Calculated properties

Task: estimate the r2SCAN result for Cs2LiAuO2 (space group Fmmm, no. 69).
Answer: atomic volume 26 A^3/atom

Q: What does PBEsol give for Nb6GaTe (space group Pm-3, no. 200)?
A: The atomic volume is 17 A^3/atom.

Task: estimate the r2SCAN result for AlNbO4 (space group P-42_1m, no. 113).
Answer: atomic volume 10 A^3/atom

Task: estimate the r2SCAN result for RhCuZn2 (space group Fm-3m, no. 225).
Answer: atomic volume 13 A^3/atom

Q: What does r2SCAN give for CaAgP (space group Pnma)?
A: The atomic volume is 20 A^3/atom.
In experiments on CaAgP (P-62m), the volume is 19.93 Å³/atom (diffraction).

Task: estimate the r2SCAN+rVV10 result for LiAlP2S6 (space group P-31c, no. 163).
Answer: atomic volume 20 A^3/atom

Q: What does r2SCAN give for Na6Li2Ti7O18 (space group C222_1, no. 20)?
A: The atomic volume is 11 A^3/atom.

Task: estimate the HSEsol result for CuPS3 (space group C222_1, no. 20).
Answer: atomic volume 19 A^3/atom